We ran r²SCAN on Lu4Ir7Ge6 (Im-3m) and found that its main component Vzz of the EFG tensor at Lu is 38.2 ×10²¹ V/m², its lutetium electric field gradient (EFG) asymmetry parameter is 0.00, its unsigned quadrupole coupling constant (QCC) of Lu is 3226 MHz, its highest pure quadrupole resonance frequency of lutetium is 691 MHz and its germanium electric field gradient (EFG) asymmetry parameter is 0.00. We ran r2SCAN+U and HSE06 on copper manganese fluoride (CuMnF6) (R-3) and found that its vibrational frequency with the highest IR intensity is 579 cm-1, its maximum IR mode intensity is 1554 km/mol, its total intensity of the IR-active modes is 2935 km/mol and its highest polar LO phonon frequency is 715 cm-1. We ran r2SCAN with independent particles and HSE06's gap on Rb5AsS4Br2 (Amm2) and found that its Abbe value is 23.4, its ε∞ (IPA) is 3.09, its photovoltaic efficiency limit for an absorber thickness of 500 nm is 0.4 % and its α at λ = 589 nm is 0.00 per μm. When K2Li2UTe4 (C2/m) is calculated with r2SCAN+rVV10, the DOS effective mass md* of the conduction band is 6.9 m₀, the effective density of states at the conduction band edge at 300 K is 4.6e+20 per cm³, the energy separation to the next conduction band of the same spin is 0.02 eV, the hole effective mass is 3.1 m₀, the hole DOS effective mass is 5.8 m₀ and the valence band effective density of states Nv at 300 K is 3.5e+20 per cm³. When holes in the valence band of barium bismuth indium selenide (Ba2BiInSe5) (Cmc21) is calculated with HSE06 + spin-orbit coupling, the 600 K Seebeck coefficient when doped to 1e+18 carriers per cubic centimeter is 619 μV K⁻¹, the 600 K Seebeck coefficient when doped to 1e+19 carriers per cubic centimeter is 421 μV K⁻¹, the 600 K Seebeck coefficient when doped to 1e+20 carriers per cubic centimeter is 228 μV K⁻¹ and the 600 K Seebeck coefficient when doped to 1e+21 carriers per cubic centimeter is 59 μV K⁻¹. We ran r²SCAN on tungsten manganese aluminum silicide (WMn5Al6Si6) (P4mm) and found that its modulus of rigidity is 149 GPa and its elastic modulus (E) is 353 GPa. When Gd3WO9B (P63) is calculated with r²SCAN, the average self-force constant of Gd is 207 N/m, the average self-force constant of W is 673 N/m, the average self-force constant of B is 642 N/m and the average self-force constant of O is 251 N/m. We ran r²SCAN on titanium cobalt palladium antimonide (Ti8Co2PdSb4) (I-42m) and found that its 3d-projected local density of states at the Fermi level per eV per titanium atom is 0.76, its 3d-projected local density of states at the Fermi level per eV per cobalt atom is 0.53, its 4d-projected local density of states at the Fermi level per eV per palladium atom is 0.078, its 5s-projected local density of states at the Fermi level per eV per antimony atom is 0.004 and its 5p-projected local density of states at the Fermi level per eV per antimony atom is 0.072. We ran GGA-PBEsol on a neutral aluminum-site vacancy (VAl) in Zr2Pt2GaAl intermetallic (P-6m2) (36-atom supercell, elemental reference states) and found that its E_f is 2.30 eV. We ran HSE06@PBE on cesium silver germanide (Cs3AgGe4) (Pmmn) and found that its calculated bandgap is 1.43 eV. When PtLi4SiO6 (C2) is calculated with r²SCAN, the atomic volume is 8.4 Å3/atom. We ran r2SCAN + spin-orbit coupling on n-type carriers in CuThPO (P4/nmm) (remark: The undoped crystal's own electrons and holes change the coefficient by 10 μV/K or more up to 10²⁰ per cm³ at 300 K, up to 10²⁰ at 600 K and up to 10²⁰ at 900 K, and the second set's often at heavier doping and lower temperature too. Those values, of which some even have their sign reversed, hang on the overlap, and on giving electrons and holes the same relaxation time. r2SCAN can close a real gap) and found that its 900 K Seebeck coefficient when doped to 1e+18 carriers per cubic centimeter is 3 μV K⁻¹, its 900 K Seebeck coefficient when doped to 1e+20 carriers per cubic centimeter is -30 μV K⁻¹ and its 900 K Seebeck coefficient when doped to 1e+21 carriers per cubic centimeter is -54 μV K⁻¹. We ran r²SCAN on BaTi15C12O6 (C2/m) and found that its D_calc is 4.58 g/cm3, its ΔE vs. competing phases is 166 meV per atom, its atomization energy per atom is 6.84 eV/atom and its total DOS at the Fermi energy is 0.20 per eV per atom. When C10H12CdN10O12 (P-1) is calculated with HSE, the calculated Eg^dir is 4.63 eV and the calculated band gap with SOC is 4.58 eV. We ran r²SCAN on AgPdBF6 (P1) and found that its RI for light linearly polarised in the direction θ = 56° (from z), φ = 165° (from x) is 1.600, its RI for light linearly polarised in the direction θ = 44° (from z), φ = 29° (from x) is 1.676 and its RI for light linearly polarised in the direction θ = 66° (from z), φ = −88° (from x) is 1.847. When Ti4Nb4Zn intermetallic (I4/mmm) is calculated with r²SCAN, the real relative permittivity (n² − k²) at 633 nm is -6.8 and the imaginary part of the dielectric function at 633 nm is 26. We ran r²SCAN on tungsten rhodium boride (W2RhB2) (Immm) and found that its interband part of Im ε(ω) at a photon energy of 3 eV is 18 and its interband part of Im ε(ω) at a photon energy of 5 eV is 12. We ran GGA-PBEsol on quaternary Heusler CoFeMnSi (remark: without LO-TO splitting) and found that its highest optical phonon frequency at Γ is 336 cm-1. We ran r²SCAN on Ru2CuAl3 (Cmmm) and found that its ρλ product along the least favorable axis is 19.7 ×10⁻¹⁶ Ω m². When Hf4PdAl intermetallic (I422) is calculated with r²SCAN, the atomic volume is 19.8 Å3/atom. We ran LDA on CeCo3B2 (P6/mmm) and found that its atomic volume is 10.4 Å3/atom. In the lab, CeCo3B2 (P6/mmm) shows a volume of 11.23 Å³/atom (diffraction). We ran GGA-PBEsol on hafnium antimonide (HfSb2) (P4/nmm) (strained +4.5% in shear between [110] and [001]) and found that its lowest q = 0 optical phonon frequency ν_opt (minus sign if imaginary) is 58.54 cm-1. We ran r2SCAN+rVV10 with HSE06 band edges on an antimony-for-tellurium substitution (SbTe) in MoCdTeO6 (P-421m) (growth conditions giving the lowest defect formation energy) and found that its charge-state +1 formation energy (EF at the VB maximum) is -0.37 eV and its charge-state -1 formation energy (EF at the VB maximum) is 3.40 eV. We ran r²SCAN on FeCo14Ga intermetallic (Cmmm) and found that its 3d-projected local density of states at the Fermi level per eV per iron atom is 0.40, its 3d-projected local density of states at the Fermi level per eV per cobalt atom is 0.74, its 4s-projected local density of states at the Fermi level per eV per gallium atom is 0.051 and its 4p-projected local density of states at the Fermi level per eV per gallium atom is 0.22. When CaIr2O5 (Cmcm) is calculated with r²SCAN, the D_calc is 8.81 g/cm3, the ΔE vs. competing phases is 123 meV per atom and the atomization energy per atom is 5.24 eV/atom. When Fm-3m Cu(100) on Pm-3m KZnF3(100) is calculated with r2SCAN+rVV10 (remark: this method failed a lab check: work of separation), the interface separation energy is 0.919 J m⁻². We ran r2SCAN+rVV10 on orthorhombic Ca2Ge(001) grown on NaCl-type KI(100) and found that its interface separation energy is 0.384 J m⁻², its minimum distance across the interface d_min is 3.21 Å and its interfacial dipole energy is 0.893 eV. When holes in La4Te3S4 (C2/m) is calculated with r2SCAN + spin-orbit coupling, the 300 K Seebeck coefficient when doped to 1e+18 carriers per cubic centimeter is 650 μV K⁻¹, the 300 K Seebeck coefficient when doped to 1e+19 carriers per cubic centimeter is 452 μV K⁻¹, the 300 K Seebeck coefficient when doped to 1e+20 carriers per cubic centimeter is 258 μV K⁻¹ and the 300 K Seebeck coefficient when doped to 1e+21 carriers per cubic centimeter is 77 μV K⁻¹. When holes in the valence band of inverse spinel In2MgO4 (P4122) is calculated with r2SCAN + spin-orbit coupling, the 900 K Seebeck coefficient when doped to 1e+18 carriers per cubic centimeter is 866 μV K⁻¹, the 900 K Seebeck coefficient when doped to 1e+19 carriers per cubic centimeter is 668 μV K⁻¹, the 900 K Seebeck coefficient when doped to 1e+20 carriers per cubic centimeter is 470 μV K⁻¹ and the 900 K Seebeck coefficient when doped to 1e+21 carriers per cubic centimeter is 272 μV K⁻¹. When GdIrSi3 (I4mm) is calculated with r²SCAN, the intraband plasma frequency is 3.77 eV, the root mean square (RMS) electron velocity on the Fermi surface is 5.83 ×10⁵ m/s, the resistivity–mean free path product (ρλ) is 21.7 ×10⁻¹⁶ Ω m², the lowest Drude plasma frequency is 3.42 eV, the largest principal value of ωp is 3.94 eV and the ρλ along the most favorable axis is 20.7 ×10⁻¹⁶ Ω m². We ran GGA-PBEsol on a neutral hafnium-on-gallium antisite defect (Hf(Ga)) in hafnium vanadium gallium nitride (HfVGaN) (P-3m1) (32-atom supercell, elemental reference states) and found that its E_f is 1.21 eV. When Ba3Ag3Sn8 (C2/m) is calculated with r²SCAN, the ρλ product along the least favorable axis is 81.7 ×10⁻¹⁶ Ω m².